First-principles data

## Ga$_{7}$Li$_{2}$ in R3m, #160
DFT-r2SCAN results
V/N: 19 Å³ per atom

## TlLaSe$_{2}$ in R$\bar{3}$m, #166
DFT-PBEsol results
V/N: 31 Å³ per atom

## Ga$_{3}$Cs in I$\bar{4}$m2, #119
DFT-r2SCAN results
V/N: 26 Å³ per atom
experiment: volume 26.96 Å³/atom (diffraction)

## NiCo in Cm, #8
DFT-r2SCAN results
V/N: 11 Å³ per atom

## W$_{2}$HgSmO$_{8}$ in P$\bar{1}$, #2
r2SCAN+rVV10 results
V/N: 14 Å³ per atom

## Ga$_{2}$SiF$_{6}$ in Pnnm, #58
DFT-r2SCAN results
V/N: 17 Å³ per atom

## Al$_{4}$CoPt$_{5}$ in P4/mmm, #123
DFT-PBEsol results
V/N: 14 Å³ per atom

## Nb3Ni4 in I4/mmm, -0.75% biaxial strain in the (110) plane
DFT-PBEsol results
V/N: 13 Å³ per atom